Within DFT (r2SCAN), Mn2BeAs2 (P42/nmc) is found to have an atomic volume of 17.9 Å3/atom.
Ba2Lu2CuAgS6 (Amm2) was studied in DFT (PBEsol), where its atomic volume equals 22.3 Å3/atom.
Cs7RaHg4Ge4Te16 (F222) was studied in HSEsol, where its atomic volume equals 36.3 Å3/atom.
Within r2SCAN0, HgSiO3 (P63/m) is found to have an atomic volume of 18.3 Å3/atom.
K2Fe2Cl7 (C2/m) was studied in r2SCAN+U+rVV10, where its atomic volume equals 31.4 Å3/atom.
Ni8SbP2 (C2/m) was studied in DFT (PBEsol), where its atomic volume equals 11.7 Å3/atom.
Within DFT (PBEsol), ScIr3B2 (P6/mmm) is found to have an atomic volume of 12.7 Å3/atom.
W3S2Se2Te2 (P3m1) (external pressure of 1.5 GPa) was studied in PET-OMat-S+D3(BJ) (machine-learned potential), where its atomic volume equals 20.4 Å3/atom.
Within hybrid DFT (HSE06), Hf2AlO (P63/mmc) is found to have an atomic volume of 15.4 Å3/atom.
InAl3Sb4 (Cm) was studied in DFT (r2SCAN), where its atomic volume equals 30.8 Å3/atom.
Within vdW-DF3-opt2, rock-salt cesium fluoride (Fm-3m) is found to have an atomic volume of 26.6 Å3/atom. As measured, CsF (Fm-3m) has a volume of 27.11 Å³/atom (diffraction).
B2PAs (R3m) (ε_biax = +1.2% in the (10-10) plane) was studied in r2SCAN-L, where its atomic volume equals 13.0 Å3/atom.
ZrPtSSe3 (P3m1) was studied in optB88-vdW, where its atomic volume equals 23.6 Å3/atom.
CuAgHgI4 (I-4) was studied in GFN1-xTB (tight binding), where its atomic volume equals 35.6 Å3/atom.
Within DFT (r2SCAN), Fe3Ni4Pd (Pmma) is found to have an atomic volume of 11.6 Å3/atom.
InGa3PSb3 (Cm) was studied in hybrid DFT (HSE06), where its atomic volume equals 22.8 Å3/atom.
sodium bismuth sulfide (NaBiS2) (P2/c) was studied in r2SCAN+rVV10, where its atomic volume equals 23.2 Å3/atom.
Pb2HfO4 (P42/mbc) was studied in r2SCANh, where its atomic volume equals 18.0 Å3/atom.
Ca3CuN2O (P4/mmm) (+2% uniaxial deformation along [001]) was studied in SevenNet-l3i5 (machine-learned potential), where its atomic volume equals 15.5 Å3/atom.
Sr2Mg4GaSn3 (P-4m2) was studied in DFT (r2SCAN), where its atomic volume equals 27.0 Å3/atom.
ullmannite-type PdSbTe was studied in DFT (r2SCAN), where its atomic volume equals 24.1 Å3/atom. In the lab, PdSbTe (P213) shows a volume of 23.27 Å³/atom (diffraction).
Within DFT (r2SCAN), Fe2Ni6Rh (C2/m) is found to have an atomic volume of 11.3 Å3/atom.
Within r2SCAN+rVV10, CaAlC2 (P-1) is found to have an atomic volume of 13.1 Å3/atom.
Within DFT (r2SCAN), LaScAl6 (P-6m2) is found to have an atomic volume of 19.9 Å3/atom.
ScV2O4 (I41/amd) was studied in DFT (r2SCAN), where its atomic volume equals 11.2 Å3/atom.
Within DFT (r2SCAN), TiNbSn2As2 (P4mm) is found to have an atomic volume of 19.9 Å3/atom.
Na8Li(CN2)3(N3)3 (P4/mmm) was studied in DFT (r2SCAN), where its atomic volume equals 13.1 Å3/atom.
Within DFT (r2SCAN), antifluorite rubidium monoxide is found to have an atomic volume of 25.6 Å3/atom. In experiments on it, the volume is 25.52 Å³/atom (diffraction).
Within PET-MAD-S 1.6 (machine-learned potential), PtSbAs (P213) is found to have an atomic volume of 20.6 Å3/atom.
La4MgMo2O12 (P-1) was studied in hybrid DFT (HSE06), where its atomic volume equals 12.5 Å3/atom.
Within r2SCAN+rVV10, Ba6Se5S (C2/m) is found to have an atomic volume of 35.5 Å3/atom.
Within r2SCAN+rVV10, LiPaCl5 (C2/c) is found to have an atomic volume of 29.8 Å3/atom.